{"formula": "Li5ReO5", "sg": "C2/m, monoclinic", "xc": "r2SCAN", "ΔH_f [eV atom⁻¹]": -2.0}
{"formula": "AuCu4InSn2", "sg": "Pmm2, orthorhombic", "xc": "r2SCAN+SOC", "remark": "doubtful: it includes the strain energy of another functional's geometry", "ΔE_mix vs. Pmm2 AuCu4Sn3 and Pmm2 AuCu4In3 [meV atom⁻¹]": 4.747}
{"formula": "NaTbO2", "sg": "I4_1/amd, tetragonal", "xc": "r2SCAN", "Na-projected mean phonon frequency [1/cm]": 215, "Tb-projected mean phonon frequency [1/cm]": 144, "O-projected mean phonon frequency [1/cm]": 377}
{"formula": "Zr6AlC4", "sg": "Cmcm, orthorhombic", "xc": "r2SCAN", "remark": "the magnetic order is undecided", "total magnetic moment per atom [Bohr magnetons per atom]": 0.0}
{"formula": "W8CoNi", "sg": "P4/n, tetragonal", "case": "2 + 2 superlattice", "xc": "PBEsol", "average DOS within approximately ±0.4 eV of the Fermi level [states/eV per atom]": 0.941, "degree of spin polarisation around E_F [%]": -6.01, "highest spin moment of any atom [μ_B]": 1.225}
{"formula": "1T-TiS2", "case": "Si_Ti, in the growth that favours it most", "xc": "r2SCAN+rVV10 with HSE06 band edges", "formation energy with the Fermi level at midgap [eV]": 0.81}
{"formula": "Zr6FeAg2", "sg": "P-62m, hexagonal", "xc": "r2SCAN", "ρλ product along the least favorable axis [×10⁻¹⁶ Ω m²]": 34.2}
{"formula": "KLiAl2Si2", "sg": "P4mm, tetragonal", "xc": "LDA", "ΔH_f [eV atom⁻¹]": -0.1}
{"formula": "RbSc(SeO3)2", "sg": "P63mc", "xc": "LDA", "cell length a [Å]": 5.568, "lattice parameter c [Å]": 11.403, "measured": "a = 5.593, c = 12.233 Å (298 K, diffraction)"}
{"formula": "Na2In2Sb7As", "sg": "P21/m", "case": "temperature: 300", "xc": "Boltzmann equation in r2SCAN", "BTE-calculated mean phonon thermal conductivity κ_ph at 300 K using the r²SCAN functional [W/(m·K)]": 0.76, "worst-direction phonon thermal conductivity k_ph at 300 K (Boltzmann transport, r2SCAN) [W/(m·K)]": 0.37, "κ_L anisotropy (max/min) at 300 K from the r²SCAN phonon BTE": 4.09, "mean ratio of phonon line width to phonon frequency at 300 K (DFT-BTE, r2SCAN) [%]": 4.72, "fractional contribution of intermode tunnelling to κ_ph at T = 300 K from the phonon Boltzmann equation in r2SCAN [%]": 16.51}
{"formula": "BaCoWO6", "sg": "C2, monoclinic", "xc": "r2SCAN+U", "Néel temperature [K]": 5.8, "mean-field transition temperature T_MF [K]": 8.8, "Curie–Weiss temperature [K]": 0.38, "total magnon bandwidth W_mag [meV]": 7.0, "largest spin-wave velocity [km/s]": 2.0, "smallest spin wave velocity [km/s]": 0.74}
{"formula": "Hf4VN4", "sg": "I4/m, tetragonal", "xc": "r2SCAN", "log-log slope of magnetic moment versus volume": 4.30, "modulus of hydrostatic compression [GPa]": 211}
{"formula": "MnPd5Au6", "sg": "Cmmm", "xc": "r2SCAN + SOC", "spin-only saturation magnetization μ₀M_s [T]": 0.30}
{"formula": "Ba2Pt2GaSn3", "sg": "Cm, monoclinic", "xc": "r2SCAN", "interband part of Im ε(ω) at a photon energy of 3 eV": 11, "interband part of Im ε(ω) at a photon energy of 5 eV": 6.5}
{"formula": "CaZrO2", "sg": "P6_3/mmc, hexagonal", "xc": "r2SCAN", "theoretical density [g/cc]": 5.40, "cohesive energy [eV atom⁻¹]": 6.34}
{"formula": "K2ZnAt4O12·2H2O", "sg": "C2, monoclinic", "xc": "r2SCAN", "E above hull [meV atom⁻¹]": 0.0, "theoretical density [g/cc]": 6.07, "formation energy E_f calculated with spin–orbit coupling (SOC) [eV atom⁻¹]": -0.798}
{"formula": "TaNb6Mo", "sg": "Cmmm, orthorhombic", "xc": "r2SCAN", "ΔH_f [eV atom⁻¹]": 0.0}
{"formula": "CaPdGe", "sg": "Pnma", "xc": "r2SCAN", "ρλ product along the least favorable axis [×10⁻¹⁶ Ω m²]": 22.7}
{"formula": "Ba7H12At2", "sg": "P-6, hexagonal", "xc": "r2SCAN", "electron effective mass in the ab plane [m0]": 2.3, "electron m* (∥ c) [m0]": 1.0}
{"formula": "Sc3CuAl3Si2", "sg": "P-62m, hexagonal", "xc": "r2SCAN", "total magnetic moment per atom [Bohr magnetons per atom]": 0.0}
{"formula": "Sr2RhPdAl4", "sg": "Amm2, orthorhombic", "xc": "r2SCAN", "bare Drude plasma energy [eV]": 4.21, "minimum Drude plasma frequency over polarization directions [eV]": 3.17, "lowest plasmon frequency [eV]": 12.89, "−ε′/ε″ (633 nm)": 0.66, "total solar absorptance of an opaque surface [%]": 40, "light transmittance τ_v of a 10 nm layer [%]": 48}
{"formula": "La3CuSnSe7", "sg": "P6_3, hexagonal", "case": "Sb_Sn", "xc": "r2SCAN+rVV10 with HSE06 band edges", "zero-phonon line energy E_ZPL for capture of an electron by the defect with charge +1 [eV]": 1.12, "lattice relaxation energy for electron capture by the +1 charge state [eV]": 0.34, "average phonon energy for electron capture in charge state +1 [meV]": 22, "Huang–Rhys factor (lower bound) for electron capture in the +1 charge state": 15.7, "classical activation energy for non-radiative electron capture by a centre of charge +1 [eV]": 0.44, "luminescence peak if a centre of charge +1 captures an electron radiatively [eV]": 0.78}
{"formula": "RbCaNbS4", "sg": "P2_1/m, monoclinic", "xc": "r2SCAN+rVV10", "first-neighbor distance r(Nb–S) [Å]": 2.25, "first-neighbor distance r(Ca–S) [Å]": 2.88, "first-neighbor distance r(Rb–S) [Å]": 3.26}
{"formula": "CaCO3", "sg": "P-1, triclinic", "xc": "r2SCAN", "first-neighbor distance r(C–O) [Å]": 1.28, "first-neighbor distance r(Ca–O) [Å]": 2.34}